{"compound": "NiRuSb6", "space_group": "Pn-3", "method": "DFT-r2SCAN", "theoretical density [g/cc]": 7.53, "energy relative to competing phases [meV atom⁻¹]": -36, "E_coh per atom [eV/atom]": 3.49, "total density of states (TDOS) at E_F [per eV per atom]": 0.02}
{"compound": "hexagonal NbSr3N3", "space_group": "P63/m, hexagonal", "method": "DFT-r2SCAN", "electron density-of-states effective mass [m_0]": 6.5, "effective density of states in the conduction band at room temperature [cm⁻³]": 4.2e+20, "splitting between the lowest and second-lowest conduction bands [eV]": 0.00, "effective mass of holes [m_0]": 1.3, "hole DOS effective mass [m_0]": 8.8, "hole effective density of states (Nv) at room temperature [cm⁻³]": 6.6e+20}
{"compound": "cubic BeCd3S4", "space_group": "P-43m, cubic", "method": "DFT-r2SCAN", "ΔE_hull [meV atom⁻¹]": 51, "E_coh per atom [eV/atom]": 3.21, "theoretical density [g/cc]": 4.45}
{"compound": "monoclinic La4Sb2AsTe", "space_group": "P2/m, monoclinic", "method": "r²SCAN+rVV10", "imaginary part of the dielectric constant due to interband transitions at 0.5 eV": 2.5, "imaginary part of the dielectric constant due to interband transitions at 0.75 eV": 0.57, "imaginary part of the dielectric constant due to interband transitions at 1 eV": 0.41, "imaginary part of the dielectric constant due to interband transitions at 1.25 eV": 1.7, "imaginary part of the dielectric constant due to interband transitions at 1.5 eV": 4.8, "imaginary part of the dielectric constant due to interband transitions at 2 eV": 7.6}
{"compound": "hexagonal Nb2SrBa3O9", "space_group": "P63/m, hexagonal", "method": "DFT-r2SCAN", "vibrational free energy at 50 K [meV atom⁻¹]": 53, "vibrational free energy at 100 K [meV atom⁻¹]": 50, "vibrational free energy at 200 K [meV atom⁻¹]": 35, "vibrational free energy at 298 K [meV atom⁻¹]": 11, "vibrational free energy at 600 K [meV atom⁻¹]": -99, "vibrational free energy at 1000 K [meV atom⁻¹]": -303}
{"compound": "monoclinic Bi2BaSb", "space_group": "C2/m, monoclinic", "method": "r²SCAN+rVV10", "volume-normalized absorption cross section of a small nanosphere in water (400–700 nm) [μm²/μm³]": 12, "volume-normalized absorption cross section of a small nanosphere in water (700–1350 nm) [μm²/μm³]": 4.3}
{"compound": "rhombohedral AlBa2Te3O12", "space_group": "R-3m, rhombohedral", "method": "DFT-r2SCAN", "magnitude of C_Q(Al) [MHz]": 0.873, "highest Al NQR frequency [MHz]": 0.262, "EFG tensor eigenvalue V_zz for Te [×10²¹ V/m²]": -21.3, "η_Q(Te)": 0.12}
{"compound": "elpasolite BiNaCs2F6", "system": "electron transport", "method": "HSE06 + SOC", "S (600 K, doping 1e+18 cm⁻³) [μV/K]": -674, "S (600 K, doping 1e+19 cm⁻³) [μV/K]": -476, "S (600 K, doping 1e+20 cm⁻³) [μV/K]": -281, "S (600 K, doping 1e+21 cm⁻³) [μV/K]": -108}
{"compound": "HfPt2Pb", "space_group": "P4/mmm", "method": "BEEF-vdW", "remark": "doubtful: the cell and its end members may not have kept one structure", "excess enthalpy over a mechanical mixture of Pm-3m Hf3Pb and Pm-3m Pt3Pb [meV atom⁻¹]": -333.3}
{"compound": "tetragonal Pt2YSi2 (100) surface", "space_group": "P4/nmm, tetragonal", "system": "top layer Pt2YSi2, then Pt2YSi2", "method": "DFT-r2SCAN", "mean of the two principal surface stresses (tension positive) [N/m]": 2.8}
{"compound": "hexagonal Al3Y4", "space_group": "P6/mmm, hexagonal", "method": "DFT-r2SCAN", "fractional change in magnetic moment per fractional change in volume": 0.07, "bulk modulus [GPa]": 62.2}
{"compound": "cubic Cr4TaHf", "space_group": "F-43m, cubic", "method": "DFT-r2SCAN", "Hf 5d partial density of states at the Fermi level per eV per Hf atom": 0.24, "Ta 5d partial density of states at the Fermi level per eV per Ta atom": 0.26, "Cr 3d partial density of states at the Fermi level per eV per Cr atom": 0.58}
{"compound": "PtAgCu2", "space_group": "Cmmm", "method": "HISS", "volume [Å3/atom]": 14.0}
{"compound": "PtAg2Au5", "space_group": "Pbam", "method": "DFT-r2SCAN", "imaginary part of the dielectric constant due to interband transitions at 0.5 eV": 56, "imaginary part of the dielectric constant due to interband transitions at 0.75 eV": 48, "imaginary part of the dielectric constant due to interband transitions at 1 eV": 19, "imaginary part of the dielectric constant due to interband transitions at 1.25 eV": 12, "imaginary part of the dielectric constant due to interband transitions at 1.5 eV": 13, "imaginary part of the dielectric constant due to interband transitions at 2 eV": 11}
{"compound": "orthorhombic La2BaS4 (102) surface", "space_group": "Pnma, orthorhombic", "system": "top layer BaS, then Ba", "method": "r²SCAN+rVV10", "specific surface energy [J/m²]": 0.84}
{"compound": "hexagonal BiNa2K4As", "space_group": "P-6m2, hexagonal", "method": "r²SCAN+rVV10", "shortest Na–As distance [Å]": 3.17, "shortest Na–Bi distance [Å]": 3.17, "nearest-neighbour spacing d(K–K) [Å]": 3.37, "shortest K–As distance [Å]": 3.50}
{"compound": "orthorhombic Ru2Lu3Ge3", "space_group": "Cmcm, orthorhombic", "method": "DFT-r2SCAN", "volume-normalized absorption cross section of a small nanosphere in water (400–700 nm) [μm²/μm³]": 14, "volume-normalized absorption cross section of a small nanosphere in water (700–1350 nm) [μm²/μm³]": 5.0}
{"compound": "triclinic BiMnB2O6", "space_group": "P-1, triclinic", "method": "r²SCAN+U", "AFM–PM transition temperature T_N [K]": 7.4, "MFA critical temperature T_c [K]": 12, "Curie–Weiss temperature [K]": 3.9, "magnon bandwidth W [meV]": 2.7, "maximum magnon propagation speed [km/s]": 0.56}
{"compound": "HfZr2Ni4Ge2Si2", "space_group": "Immm", "method": "PET-OMat-S (machine-learned potential)", "isotropic shear modulus μ (Hill approximation) [GPa]": 88.23, "VRH Young's modulus [GPa]": 223.0, "Hill-averaged Poisson ratio": 0.264, "longitudinal sound speed in the polycrystalline material [km/s]": 5.793, "speed of sound (shear waves, polycrystal) [km/s]": 3.281, "Debye temperature Θ_D from the average sound velocity [K]": 443.6}
{"compound": "orthorhombic AlNaGeSe4", "space_group": "I222, orthorhombic", "method": "DFT-HSE06", "theoretical smallest valence-to-conduction band separation at the same k-point [eV]": 2.37, "theoretical E_gap with SO coupling [eV]": 2.37}
{"compound": "InB3N4", "space_group": "P-4m2", "method": "DFT-HSE06", "volume [Å3/atom]": 7.7}
{"compound": "tetragonal ordered Ba0.8Ca0.2ZrO3", "space_group": "I-42m, tetragonal", "method": "DFT-r2SCAN", "average electron effective mass [m_0]": 0.72}
{"compound": "tetragonal ordered Hg0.5Zn0.5S", "space_group": "P-4m2, tetragonal", "system": "calculated at 300 K", "method": "DFT-r2SCAN", "phonon frequency at 50% of cumulative κ_lat (grain size 100 nm) [cm⁻¹]": 69, "phonon frequency at 90% of cumulative κ_lat (grain size 100 nm) [cm⁻¹]": 140}
{"compound": "monoclinic MoNbTaP3", "space_group": "Cm, monoclinic", "method": "DFT-HSE06", "theoretical energy band gap [eV]": 0.00}
{"compound": "NbCoNiSi2", "space_group": "I-4m2", "method": "DFT-HSE06", "remark": "doubtful", "lowest optical-branch frequency at the BZ center (negative for an imaginary mode) [cm⁻¹]": 144.8}
{"compound": "CaSr2I6", "system": "iodine-site tellurium (next to 2 Ca and 1 Sr) in a sheet, substituted fraction x = 1/18", "method": "DFT-HSE06", "electron affinity (EA) [eV]": 4.92}
{"compound": "monoclinic Ti6BaO12", "space_group": "C2/m, monoclinic", "method": "r²SCAN+U", "magnetic moment [μB per atom]": 0.11}
{"compound": "orthorhombic PtY2Se", "space_group": "Cmcm, orthorhombic", "method": "DFT-r2SCAN", "modulus of elasticity in shear [GPa]": 35, "Young modulus [GPa]": 93}
{"compound": "orthorhombic Zn2Ag2Mg7", "space_group": "Imm2, orthorhombic", "method": "DFT-r2SCAN", "Ag 4d orbital occupancy per atom": 9.9, "centre of gravity of the occupied Ag 4d states with respect to the Fermi energy [eV]": -5.46, "Zn 3d orbital occupancy per atom": 10, "centre of gravity of the occupied Zn 3d states with respect to the Fermi energy [eV]": -7.55}
{"compound": "rhombohedral CrCoO4H2", "space_group": "R-3m, rhombohedral", "method": "r²SCAN+U", "remark": "with a gain too small to trust", "turn angle per unit length of the magnetic spiral [° per nm]": 413, "spin-spiral wavelength λ [Å]": 9, "angular deviation δθ from collinearity for the nearest twisted spin pair in the magnetic spiral [°]": 60}
{"compound": "zinc-blende SiC", "system": "silicon-site yttrium", "method": "DD-RSH-CAM", "donor level (+1/0) above E_v [eV]": 0.67, "donor level (+1/0) below E_c [eV]": 1.79, "acceptor level (0/-1) above E_v [eV]": 1.16, "acceptor level (0/-1) below E_c [eV]": 1.30}
{"compound": "wurtzite ZnS", "space_group": "P63mc, hexagonal", "method": "r²SCAN+rVV10", "stiffness matrix element C33 [GPa]": 156, "stiffness matrix element C44 [GPa]": 29.0, "stiffness matrix element C66 [GPa]": 33.9, "measured": "C33 = 138 GPa (single crystal, ultrasonic), C44 = 28.6 GPa, C66 = 32.4 GPa"}